SnCd₂Pb₂Se₅ (P1̄), under an applied pressure of 2 GPa by SG4 => orientationally averaged effective hole mass (harmonic average) 0.336 m_0
WZnCa₂O₆ (Fm3̄m) by DFT-PBEsol (remark: doubtful) => orientationally averaged effective hole mass (harmonic average) 0.659 m_0
half-Heusler YNiBi (F-43m), at 2 GPa by WC (remark: doubtful: the gap is so narrow that the bands may be inverted) => orientationally averaged effective hole mass (harmonic average) 0.193 m_0; vs experiment: YNiBi (F-43m) at ambient pressure: hole mass 0.4 m_e (powder, 300 K, density-of-states mass from Seebeck and Hall data)
CO2-III (Cmce), at 2 GPa by r²SCAN+D3(BJ) => orientationally averaged effective hole mass (harmonic average) 2.326 m_0
GeH3Cl (Cmc21), -1% biaxial strain in the (001) plane by DFT (LDA) (remark: doubtful) => orientationally averaged effective hole mass (harmonic average) 1.533 m_0
magnesium tantalate (MgTa₂O₆) (Amm2) by r²SCAN+D3(BJ) (remark: doubtful) => orientationally averaged effective hole mass (harmonic average) 3.184 m_0
In2Si2O7 (C2/m), -3% biaxial strain in the (010) plane by DFT-HSE06 (remark: doubtful) => orientationally averaged effective hole mass (harmonic average) 2.243 m_0
Hf₂LaNaO₆ (R3) by DFT-r2SCAN (remark: doubtful) => orientationally averaged effective hole mass (harmonic average) 3.139 m_0
SnCd₂Pb₂S₅ (I4mm) by DFT-r2SCAN => orientationally averaged effective hole mass (harmonic average) 0.271 m_0
Cu2InAlS4 (I-42m) by DFT-r2SCAN => orientationally averaged effective hole mass (harmonic average) 0.529 m_0
orthorhombic perovskite potassium niobium oxide, under an applied pressure of 2.5 GPa by mTASK (remark: doubtful) => orientationally averaged effective hole mass (harmonic average) 1.609 m_0
RbCl₃ (R3̄m) by TASK (remark: doubtful) => orientationally averaged effective hole mass (harmonic average) 2.456 m_0
ScSeF (P6₃mc) by HSE12 (remark: doubtful) => orientationally averaged effective hole mass (harmonic average) 2.737 m_0
alpha-silicon nitride (P31c) by DFT-PBEsol => orientationally averaged effective hole mass (harmonic average) 1.350 m_0
AlIn₆As₂P₅ (Cm) by DFT-r2SCAN => orientationally averaged effective hole mass (harmonic average) 0.178 m_0
magnesium hexafluorogermanate (MgGeF₆) (Fm3̄m) by DFT-PBEsol (remark: doubtful) => orientationally averaged effective hole mass (harmonic average) 2.768 m_0
GaYH₆ (Fm3̄m) by DFT-PBEsol (remark: doubtful) => orientationally averaged effective hole mass (harmonic average) 0.478 m_0
TiMnIrGe (F-43m) by DFT-r2SCAN => orientationally averaged effective hole mass (harmonic average) 0.340 m_0, shear modulus (VRH average) 118.0 GPa, modulus of elasticity (Hill average) 304.1 GPa, elastic stiffness coefficient c11 395.4 GPa, elastic stiffness coefficient c12 161.4 GPa
BeMg3Te4 (Cm) by AM05 => orientationally averaged effective hole mass (harmonic average) 0.406 m_0
Li₂Ba₂SbBi (P6̄m2) by DFT-r2SCAN => orientationally averaged effective hole mass (harmonic average) 0.237 m_0
CdBiAsO5 (P-1) by LAK => orientationally averaged effective hole mass (harmonic average) 2.411 m_0
Cd2GeSiP4 (I-4) by DFT-PBEsol => orientationally averaged effective hole mass (harmonic average) 0.234 m_0, shear modulus (VRH average) 38.59 GPa, modulus of elasticity (Hill average) 99.36 GPa, elastic stiffness coefficient c11 116.6 GPa, elastic stiffness coefficient c12 58.38 GPa, elastic stiffness coefficient c13 62.24 GPa
AuSeCl (P1̄) by HSE06+D3(BJ) (remark: doubtful) => orientationally averaged effective hole mass (harmonic average) 0.845 m_0
SrPb2SnTe3S (Pm), +2% uniaxial strain along [100], other dimensions held by DFT-r2SCAN (remark: doubtful) => orientationally averaged effective hole mass (harmonic average) 0.167 m_0
Ga₂In₂GeO₈ (C2/m) by DFT-r2SCAN (remark: doubtful) => orientationally averaged effective hole mass (harmonic average) 4.378 m_0
Cu2ZnSiSe2Te2 (C2) by DFT-r2SCAN => orientationally averaged effective hole mass (harmonic average) 0.268 m_0, shear modulus (VRH average) 29.28 GPa, modulus of elasticity (Hill average) 76.05 GPa, ν (Hill average) 0.299, longitudinal wave velocity of the polycrystalline aggregate 4.292 km s⁻¹
Cs2BiOF5 (I4mm) by DFT-r2SCAN (remark: doubtful) => orientationally averaged effective hole mass (harmonic average) 3.571 m_0
Ni₂PbF₆ (P3̄1m) by DFT-PBEsol => orientationally averaged effective hole mass (harmonic average) 2.301 m_0, maximum spin magnetic moment on a single atom 1.660 μB
PbBaFr₂F₆ (R3) by N12 (remark: doubtful) => orientationally averaged effective hole mass (harmonic average) 1.195 m_0
Li₃NaK₈P₄ (Imm2) by DFT-PBEsol => orientationally averaged effective hole mass (harmonic average) 0.894 m_0
ScGe2NbO8 (I-4m2) by DFT-r2SCAN => orientationally averaged effective hole mass (harmonic average) 2.951 m_0
La₄SeS₃O₄ (Cm), under an applied pressure of 2 GPa by LAK (remark: doubtful) => orientationally averaged effective hole mass (harmonic average) 0.889 m_0